Calculated properties

DFT-r2SCAN run on r-BN finished: ρ = 2.22 g cm⁻³, energy above the lowest-energy combination of other phases = -1241 meV/atom, cohesive energy Ec = 6.87 eV per atom [experiment: density 2.25 g/cm³ (rhombohedral); BN (cubic, F-43m): cohesive energy 309 kcal/mol (four-coordinate structure)]
DFT-PBEsol run on cubic AlP, -4.5% biaxial strain in the (001) plane finished: polycrystalline longitudinal elastic wave velocity vl = 8.078 km/s, isotropic aggregate VS = 4.165 km/s, Debye temperature (elastic) = 516.2 K [experiment: unstrained AlP (F-43m): Debye temperature 687 K (300 K)]
DFT-r2SCAN run on AgAu(CN)2 [Immm, No. 71] finished: E_f = 0.4 eV per atom
DFT-HSE06 run on KAsO2 [Pbcm, No. 57] finished: calculated smallest direct gap = 5.21 eV
r2SCAN+rVV10, averaged at 300 K run on MgSc2Te2Br4 [C2/m, No. 12] finished: average effective mass of holes = 0.60 m_0
r2SCAN+U run on MgCrMoO4 [P-4m2, No. 115] finished: lowest Γ-point optical phonon frequency across both magnetic orders = 115 1/cm, Γ-point spin-phonon shift = 52 1/cm
r2SCAN+rVV10 run on Ba2MnPt3 [P6_3/mmc, No. 194] finished: magnetization M = 0.0 μB/atom
DFT-PBEsol run on cubic TiC, at 3 GPa finished: K0 = 281 GPa [experiment: TiC (rock-salt, Fm-3m) at ambient pressure: bulk modulus 242 GPa]
LAK run on TaMo2 [Fmmm, No. 69] finished: D(E) averaged from about 0.2 eV below to about 0.2 eV above EF = 0.481 states/eV per atom, mean carrier speed at the Fermi energy = 7.713 10⁵ m/s
DFT-r2SCAN run on AcHfO3 [Pm-3m, No. 221] finished: magnetization M = 0.0 μB/atom
r2SCAN+rVV10 run on Pb2Mg5Se7 [R-3m, No. 166] finished: energy above the lowest-energy combination of other phases = 40 meV/atom
DFT-r2SCAN run on CaIn7Ga [Fmm2, No. 42] finished: ρ = 6.63 g cm⁻³, cohesive energy Ec = 2.56 eV per atom, total DOS at the Fermi energy = 0.49 per eV per atom
DFT-r2SCAN run on Na4CuTeO6 [C2/m, No. 12] finished: magnetization M = 0.0 μB/atom
r2SCAN+D4 run on ScTeI [Pmmn], orbitals: I Sc Te finished: Te p contribution to the monolayer valence band maximum = 68 %, I s-projected share of the lowest unoccupied states of the isolated monolayer = 0.0 %, relative I-p weight at the conduction band edge of the isolated layer = 3 %, Sc s-projected share of the lowest unoccupied states of the isolated monolayer = 0.0 %, Sc d-orbital contribution to the CBM of an isolated layer = 86 %, Te s-projected share of the lowest unoccupied states of the isolated monolayer = 0.0 %
HSE06+D3 run on TaOBr2 [C2/m] finished: calculated smallest direct gap = 1.99 eV, ρ = 6.78 g cm⁻³, energy above the lowest-energy combination of other phases = -21 meV/atom
isotropic Eliashberg theory in r2SCAN run on HfCuSi2 [P4/nmm, No. 129] finished: Tc (iso. Eliashberg, r2SCAN) = 0.2 K
DFT-r2SCAN run on K2NaAlH5 [C2] finished: atomic volume = 15 Å³ per atom
r2SCAN+rVV10 run on RbY2CuS4 [Cmcm] finished: atomic volume = 23 Å³ per atom
r2SCAN+rVV10 run on SrPdIn [Pnma, No. 62] finished: ρ = 6.99 g cm⁻³, energy above the lowest-energy combination of other phases = -16 meV/atom, cohesive energy Ec = 3.73 eV per atom, total DOS at the Fermi energy = 0.47 per eV per atom
DFT-r2SCAN run on Cs4PtCN2 [C2/m, No. 12] finished: ρ = 4.62 g cm⁻³, energy above the lowest-energy combination of other phases = 0 meV/atom, cohesive energy Ec = 3.59 eV per atom
DFT-HSE06 run on Ba2NiSi2 [Cmcm] finished: calculated electronic band gap = 0.2 eV
DFT-r2SCAN run on HfZrN2 [P-6m2, No. 187] finished: lowest zone-centre optic mode frequency (negative when imaginary) = 151.0 1/cm, phonon-induced electrical resistivity parallel to the basal plane at 300 K = 37.62 μΩ·cm, phonon-limited resistivity along the c axis at 300 K = 10.23 μΩ·cm, electron-phonon coupling constant λ = 0.421, 300 K electron mean free path = 7.784 nm
DFT-r2SCAN run on BaPb2F6 [P-3m1, No. 164] finished: clamped-ion permittivity ε∞ computed with the r2SCAN functional = 2.83
SevenNet-0 (machine-learned potential) run on Al3NP2 [P3m1, No. 156] finished: K0 = 105 GPa
BLYP run on B1 CdO, at 6 GPa finished: D(E) averaged from about 0.2 eV below to about 0.2 eV above EF = 0.036 states/eV per atom
DFT-PBEsol run on rock-salt HfN [Fm-3m], +0.8% uniaxial strain along [110] finished: atomic volume = 11 Å³ per atom [experiment: unstrained HfN (Fm-3m): volume 11.53 Å³/atom (diffraction)]
DFT-r2SCAN run on K4Ag(CO3)2F2 [Cmce, No. 64] finished: ρ = 3.00 g cm⁻³, energy above the lowest-energy combination of other phases = 61 meV/atom, cohesive energy Ec = 4.51 eV per atom, total DOS at the Fermi energy = 0.62 per eV per atom
DFT-PBE run on YRu3B2 [P6/mmm, No. 191] finished: magnetization M = 0.0 μB/atom
DFT-PBEsol run on TiTa3Al2C2 [P3m1], on the lattice of TiW3Al2C2 finished: average nearest-neighbor distance ⟨dNN⟩ = 2.271 Å, average of the 3 shortest interatomic distances from the Ta site = 2.137 Å
DFT-r2SCAN run on Li2NiH4 [I4/mmm, No. 139] finished: ρ = 2.46 g cm⁻³, energy above the lowest-energy combination of other phases = -1 meV/atom, cohesive energy Ec = 2.79 eV per atom, total DOS at the Fermi energy = 0.11 per eV per atom
DFT-HSE06 run on SrY2O4 [Pnma] finished: calculated electronic band gap = 5.3 eV [experiment: band gap 6.1 eV (vacuum-ultraviolet reflectance)]
DFT-r2SCAN run on RbAgBi2O4 [C2/m] finished: ion-clamped dielectric constant = 4.31, lowest optic-mode frequency ω_opt,min = 33 1/cm, highest Γ-point phonon frequency including LO–TO splitting = 587 1/cm